DFT results

crystal & symmetry & case & experiment & functional & remark & result \\
\hline
tetragonal Hf-Fe-Ag compound Hf$_5$FeAg$_4$ & #123 & - & - & PBEsol & - & net moment 0.04 μB per atom \\
orthorhombic Ta-Ga compound TaGa$_2$ & #63 & - & - & r²SCAN & - & reflectance (450 nm) 49 %; reflectance (550 nm) 46 %; reflectance (633 nm) 47 %; reflectance (650 nm) 47 % \\
tetragonal As2 In3 Li1 Se2 & #115 & - & - & r²SCAN+rVV10 & - & mean electron mass 0.09 electron masses \\
lanthanum copper oxyselenide (101) [P4/nmm]/boron nitride (100) [F$\bar{4}$3m] heterostructure & - & - & - & r²SCAN+rVV10 with HSE06 band edges & - & valence offset (film less substrate) 0.41 eV; conduction offset (film less substrate) -2.75 eV \\
AgAlS1.5Se0.5 & I-42d & random alloy & - & HSE06 & - & calculated band gap with spin-orbit coupling 2.83 eV; calculated gap bowing 0.52 eV \\
SbP5 & Cm & As substituting for P (site 2 of 5), 1 in 30 & - & rVV10 & - & substitution energy 0.01 eV \\
SiF4 & I-43m & - & - & HSE06+D3 & - & calculated band gap 10.25 eV \\
rhombohedral ScInS$_2$ (scandium indium sulfide) & #166 & (0001)-oriented surface, outermost layer half a plane of In, subsurface S & - & r²SCAN & - & tensile surface stress averaged over directions 0.3 N/m \\
Zr2MoRu & P4/mmm & - & - & r²SCAN & - & interband ε2 (3 eV) 18; interband ε2 (5 eV) 13 \\
orthorhombic Mg-Ag-In compound Mg$_5$AgIn$_6$ & #71 & - & - & r²SCAN & - & mean Bader basin volume (Mg) 7.9 Å³; mean Bader basin volume (Ag) 25.1 Å³; mean Bader basin volume (In) 33.7 Å³ \\
trigonal Bi3 Se1 Te2 & #164 & - & - & r²SCAN & - & volume 34.7 Å³ per atom \\
rhombohedral SrCa$_2$Zn$_2$Si$_2$ (strontium calcium zinc silicide) & #166 & - & - & MACE-MPA-0 (machine-learned potential) & - & energy of formation -0.39 eV per atom \\
triclinic H6 O16 S4 Yb1 & #2 & - & - & r²SCAN+rVV10 & - & energy above hull 50 meV/atom; cohesive energy 4.22 eV/atom; density 2.94 g/cm³; formation energy with spin-orbit coupling -1.473 eV/atom \\
triclinic C$_{17}$H$_{13}$ClN$_4$O & #2 & - & - & r²SCAN+rVV10 & - & energy above hull 275 meV/atom; cohesive energy 5.17 eV/atom; density 1.50 g/cm³ \\
monoclinic C$_6$H$_4$N$_2$Se & #14 & at 6 GPa & - & rev-vdW-DF2 & doubtful: the result may have an error that comes from the set-up or the analysis & mean electron mass 2.97 electron masses \\
PbHfO3 & C2/m & - & PbHfO3 (perovskite, Pbam): band gap = 3.4 eV (optical measurement) & vdW-DF3-opt1 & - & calculated band gap 2.21 eV \\